Calculated properties

r²SCAN+U+rVV10 predicts that rubidium copper vanadium bromide (Rb₂CuVBr₆) [P3̄m1] has a volume of 28.5 Å^3/atom.
vdW-DF2 gives diphosphorus trioxide [R3m] a volume of 17.6 Å^3/atom. In the lab, P2O3 (P21/m) shows a volume of 16.60 Å³/atom (diffraction).
r2SCAN meta-GGA gives palladium aluminum oxide (PdAlO₂) [R3̄m] a volume of 10.4 Å^3/atom.
r2SCAN meta-GGA predicts that Au₄SiBi [Cmcm] has a volume of 21.1 Å^3/atom.